{"formula": "Na4Mn3As2Se2", "sg": "Cmm2", "xc": "DFT-r2SCAN", "density ρ [g/cm³]": 3.87, "decomposition energy ΔE_d (compound minus competing phases) [meV atom⁻¹]": 93, "cohesion energy [eV atom⁻¹]": 3.07}
{"formula": "PdAsSe", "sg": "Immm", "case": "under 5 GPa pressure", "xc": "PBE+D3(BJ)", "longest Pd bond length in the first coordination shell [Å]": 2.817, "volume strain ε_V [%]": -4.287}
{"formula": "RbO", "sg": "Immm", "xc": "DFT-r2SCAN", "remark": "without LO-TO splitting", "highest phonon wavenumber at q = 0 (without LO–TO splitting) [cm-1]": 833, "lab value": "highest zone-centre phonon 782 cm⁻¹ (powder, Raman)"}
{"formula": "vacancy-ordered double perovskite rubidium hexabromopalladate", "sg": "Fm-3m", "xc": "PET-OMat-S (machine-learned potential)", "atomic volume [Å³/atom]": 34, "lab value": "volume 27.94 Å³/atom (diffraction)"}
{"formula": "WTaN2", "sg": "P3m1", "case": "lattice fixed to that of WMoN2", "xc": "r2SCAN+rVV10+SOC", "density of states N(E) averaged over approximately E_F ± 0.2 eV [states/eV per atom]": 0.696, "mean Fermi velocity ⟨v_F⟩ [10⁵ m/s]": 2.670}
{"formula": "LiCrS2", "sg": "I41/amd", "xc": "DFT-r2SCAN", "density ρ [g/cm³]": 3.25, "decomposition energy ΔE_d (compound minus competing phases) [meV atom⁻¹]": 128, "cohesion energy [eV atom⁻¹]": 3.91, "lab value": "LiCrS2 (ordered NiAs type, P-3m1): density 3.26 g/cm³ (X-ray density, X-ray diffraction)"}
{"formula": "Al3P2Sb", "sg": "P3m1", "xc": "DFT-PBEsol", "lowest optical-branch frequency at the BZ center (negative for an imaginary mode) [cm-1]": 58.34, "directionally averaged lattice thermal conductivity κ_L at 300 K [W/m·K]": 25.40, "κ_L (⊥ c, 300 K) [W/m·K]": 31.28, "lattice thermal conductivity in the c direction at 300 K [W/m·K]": 13.64, "lattice thermal conductivity (κ_xx + κ_yy + κ_zz)/3 at 300 K with one isotope per element [W/m·K]": 25.63}
{"formula": "BaMn(CO3)F2", "sg": "P63/m", "xc": "DFT-r2SCAN", "largest local moment [μ_B]": 4.10, "spontaneous magnetization [T]": 0.00, "energy change from FM to the most stable non-FM ordering [meV per magnetic atom]": -12}
{"formula": "aluminum nitride", "case": "ε_[11-20] = +2%, uniaxial", "xc": "PBE+D3(BJ)", "conduction-band effective mass [mₑ]": 0.30}
{"formula": "ordered Zr0.5Ti0.5NI", "sg": "Pmmn", "case": "spin-paired calculation", "xc": "r2SCAN+rVV10", "density ρ [g/cm³]": 5.18, "cohesion energy [eV atom⁻¹]": 5.41}
{"formula": "Pd5Ga3", "sg": "Pbam", "xc": "DFT-r2SCAN", "formation enthalpy [eV atom⁻¹]": -0.6}
{"formula": "LiNbO3-type lead nickelate", "case": "start: HSE06", "xc": "G0W0@HSE06", "G0W0 quasiparticle band gap with an HSE06 starting point [eV]": 1.37, "smallest direct QP gap between same-spin bands from one-shot GW on HSE06 [eV]": 1.46, "energy separation between spin-up and spin-down conduction band minima from one-shot GW on HSE06 [eV]": 0.00, "energy separation between spin-up and spin-down valence band maxima from one-shot GW on HSE06 [eV]": 0.00}